First-principles data

orthorhombic Rh3BaGe2 (Imma) was studied in r²SCAN, where its energy above the hull (EAH) equals 0.0 meV atom⁻¹, its cohesive energy per atom equals 5.07 eV per atom, its density of states at the Fermi energy equals 0.31 per eV per atom, its unrenormalised electronic heat capacity coefficient equals 4.32 mJ/(mol K²) and its crystal density equals 9.00 g/cm^3.
ScSbSe3 (R3m) was studied in r²SCAN+rVV10, harmonic, at constant volume, where its Cv (r2SCAN, harmonic, T = 298 K) equals 119.5 J/(mol K).
tetragonal U2BaO6 (P4/mmm) was studied in harmonic phonons (r²SCAN+U, with PBEsol+U's Born charges), where its ω_upper/ω_lower of the lowest-lying phonon gap (r2SCAN+U, 1 if none) equals 1.42, its zero-point energy (r2SCAN+U) equals 48.6 meV atom⁻¹, its phonon entropy at 298 K calculated with r²SCAN+U equals 234.9 J/(mol K) and its harmonic lattice specific heat at T = 298 K at the r²SCAN+U level equals 192.6 J/(mol K).
tetragonal CuCaN (P42/mmc) was studied in PBEsol, where its lowest zone-centre optic mode frequency (negative when imaginary) equals 76.51 cm^-1, its linear CTE α_avg (300 K) equals 7.919 ppm/°C, its in-plane (⊥ c) coefficient of linear thermal expansion at 300 K equals 1.456 ppm/°C, its linear expansion coefficient α∥c at 300 K equals 20.84 ppm/°C, its overall Grueneisen parameter (T = 300 K) equals 0.984 and its heat capacity at 300 K under constant pressure equals 63.93 J/(mol K).
Within r²SCAN+U, trigonal V2Ga4O9 (P-3c1) is found to have a mean atomic volume Vat (T = 300 K) of 9.96 Å³/atom, a crystal density (300 K) of 5.83 g/cm^3, a B_static of 231 GPa, a bulk modulus K at T = 0 K of 224 GPa, a bulk modulus K at T = 300 K of 222 GPa and an isobaric heat capacity at 300 K of 285 J/(mol K).
triclinic lithium metatantalate (LiTaO3) (P-1) was studied in r²SCAN, where its constant-volume heat capacity at 50 K equals 12.5 J/(mol K), its constant-volume heat capacity at 100 K equals 34.0 J/(mol K), its constant-volume heat capacity at 200 K equals 71.0 J/(mol K), its constant-volume heat capacity at 298 K equals 92.0 J/(mol K), its constant-volume heat capacity at 600 K equals 114.5 J/(mol K) and its constant-volume heat capacity at 1000 K equals 121.0 J/(mol K). In the lab, LiTaO3 (R3c) shows a heat capacity of 100 J/(mol K) (298 K, light-pulse heating).
Within PBEsol+DMFT, tetragonal NiCo4Fe4Mn (P4mm) (-3% uniaxial strain along [110]) is found to have a coefficient of the T-linear term in the electronic heat capacity of 140.5 mJ/(mol K²).
Within r²SCAN, monoclinic Al9Fe2 (P21/c) is found to have a mean atomic volume Vat (T = 300 K) of 15.26 Å³/atom, a crystal density (300 K) of 3.51 g/cm^3, a B_static of 100 GPa, a bulk modulus K at T = 0 K of 96 GPa, a bulk modulus K at T = 300 K of 91 GPa and an isobaric heat capacity at 300 K of 252 J/(mol K).
Within r²SCAN, ScZr2Zn6 (P6/mmm) is found to have an energy above the hull (EAH) of 17 meV atom⁻¹, a cohesive energy per atom of 3.06 eV per atom, a density of states at the Fermi energy of 0.56 per eV per atom, an unrenormalised electronic heat capacity coefficient of 11.79 mJ/(mol K²) and a crystal density of 6.71 g/cm^3.
tetragonal CuZrY (P4/nmm) was studied in r²SCAN, where its energy above the hull (EAH) equals 57 meV atom⁻¹, its cohesive energy per atom equals 4.67 eV per atom, its density of states at the Fermi energy equals 0.53 per eV per atom, its unrenormalised electronic heat capacity coefficient equals 3.72 mJ/(mol K²) and its crystal density equals 5.96 g/cm^3.
Within PBEsol+DMFT, orthorhombic palladium disulfide (PdS2) (Pnnm) is found to have a coefficient of the T-linear term in the electronic heat capacity of 4.347 mJ/(mol K²).
Within r²SCAN, rhombohedral Zn17ZrCa (R3m) is found to have an energy above the hull (EAH) of 19 meV atom⁻¹, a cohesive energy per atom of 1.92 eV per atom, a density of states at the Fermi energy of 0.23 per eV per atom, an unrenormalised electronic heat capacity coefficient of 10.5 mJ/(mol K²) and a crystal density of 7.15 g/cm^3.